At the PBEsol+U+D4 level, Zn2SeO (P-4m2) (remark: doubtful) shows a mean electronic relative permittivity of 7.062 and a long-wavelength refractive index (mean over directions) of 2.657. According to PBEsol, NbKO3 (R-3) has a volume of 15.0 Å³ per atom. Experimentally, NbKO3 (P4mm) has a volume of 12.98 Å³/atom (diffraction). At the r2SCAN level, FrPtS2O8 (P-1) shows a field gradient Vzz (Fr) of 9.55 ×10²¹ V/m², a field gradient's asymmetry (Fr) of 0.77, a field gradient Vzz (S) of -5.08 ×10²¹ V/m², a field gradient's asymmetry (S) of 0.92, a quadrupole coupling size (S) of 8.52 MHz and a highest NQR line (S) of 4.83 MHz. According to r2SCAN, RuNiYSi2 (I-4m2) has a states at the Fermi level per eV per atom of its element (Y 4d) of 0.62, a states at the Fermi level per eV per atom of its element (Ni 3d) of 0.41, a states at the Fermi level per eV per atom of its element (Ru 4d) of 0.65 and a states at the Fermi level per eV per atom of its element (Si 3p) of 0.22. According to PBEsol+DMFT, gupeiite (Fe3Si) (-4.5% uniaxial strain along [111], other dimensions held) has a largest lasting moment of a d shell in the paramagnet of 2.231 μB and a largest instantaneous moment of a d shell of 2.531 μB. According to MEAM (force field), CoFeMn14 (P4/mmm) has a volume of 12.3 Å³ per atom. At the r2SCAN with HSE06's shift level, a-Ge14Sb11Te75 (remark: a learned potential made the glass) shows a refractive index at 1550 nm of 4.811. At the r2SCAN level, Ru3PdAl4 (Pmmm) shows a states at the Fermi level of 0.44 per eV per atom. According to r2SCAN, GaPt3Ca2Si4 (P-4m2) has a states at the Fermi level of 0.35 per eV per atom. According to r2SCAN+rVV10, CuTl3O2 (Pnnm) has an energy above hull of 104 meV/atom, a cohesive energy of 3.36 eV/atom, a density of 9.16 g/cm³ and a formation energy with spin-orbit coupling of -0.484 eV/atom. At the HSE06+D3 level, Bi2Se3 (Pnma) shows a net magnetic moment of 0.00 μB per atom. According to Boltzmann equation in r2SCAN, Sn16Pt16S15 (R3) (temperature: 300) has a mean lattice thermal conductivity in r2SCAN at 300 K of 5.23 W/(m K), a lattice thermal conductivity in its worst direction at 300 K by the Boltzmann equation in r2SCAN of 4.79 W/(m K), a ratio of the best direction's lattice thermal conductivity to the worst's at 300 K by the Boltzmann equation in r2SCAN of 1.28, a mean width of the phonons, as a share of their frequency, in r2SCAN at 300 K of 0.5 % and a share of the lattice thermal conductivity that is tunnelling between modes at 300 K by the Boltzmann equation in r2SCAN of 2.85 %. At the OFR2 level, C26H8Br2F14N2O4 (P-1) (remark: doubtful) shows a mean electron effective mass of 3.91 electron masses. At the r2SCAN+rVV10 level, ferroelectric orthorhombic HfO2 shows a bulk modulus of 229 GPa. When HfO2 (PbCl2 type, Pnma) is measured, the bulk modulus is 340 GPa. At the r2SCAN level, Sc2GeO5 (C2/c) shows an isochoric specific heat at 298 K of 0.601 J/(g K). According to HSE06, NbTaRb2O6 (Imm2) (+2.25% shear strain between [010] and [100]) (remark: doubtful) has a hole mass (harmonic mean over directions) of 1.601 m_e. At the r2SCAN level, Mn4Fe3 (I4/mmm) shows a largest atomic moment of 3.46 μB, a magnetisation of 0.40 T, a size of the spin polarisation at Fermi level of 11 % and a lead of parallel spins over the best other order of -155 meV per magnetic atom. At the r2SCAN level, CuPt3Ca3 (Cmcm) shows an elastic constant (C11) of 125 GPa, an elastic constant (C12) of 55.4 GPa, an elastic constant (C13) of 57.8 GPa, an elastic constant (C22) of 118 GPa, an elastic constant (C23) of 69.9 GPa and an elastic constant (C33) of 122 GPa. According to r2SCAN, Ca3PtAl3Si2 (P-62m) has a nearest neighbours (Al–Si) of 2.71 Å, a nearest neighbours (Pt–Al) of 2.71 Å and a nearest neighbours (Ca–Pt) of 2.94 Å. At the r2SCAN level, Ta2Eu2O7Cl2 (C2/m) shows an effective density of valence states at 300 K of 3.3e+20 per cm³, a distance to the next valence band of its spin of 0.01 eV and a distance to the valence top of the other spin of 0.26 eV. According to r2SCAN, Na3Ca3GaP4 (P63mc) (remark: signs depend on the cell's orientation) has a Pockels coefficient (r13) of 2.58 pm/V, a Pockels coefficient (r33) of -2.37 pm/V and a Pockels coefficient (r51) of 1.98 pm/V. According to r2SCAN, PdNi6V (P4/mmm) has a field gradient Vzz (V) of -1.74 ×10²¹ V/m², a field gradient's asymmetry (V) of 0.00, a quadrupole coupling size (V) of 2.18 MHz, a highest NQR line (V) of 0.468 MHz, a field gradient Vzz (Pd) of 0.31 ×10²¹ V/m² and a field gradient's asymmetry (Pd) of 0.00. At the PBEsol level, t-NbLaO4 (+1.6% biaxial strain in the (001) plane) shows a calculated band gap of 4.08 eV. When NbLaO4 (C2/c) is measured, the optical gap is 4.35 eV (from a fit that allows for excitons, at an unstated temperature, by diffuse reflectance, on a powder). According to r2SCAN+rVV10 shifted to the HSE06 gap, NbRb2S3 (P-1) has a refractive index at 589 nm (at 7° from a) of 2.15, a refractive index at 589 nm (nearly perpendicular to the ac plane) of 2.28 and a refractive index at 589 nm (at 27° from c) of 2.54.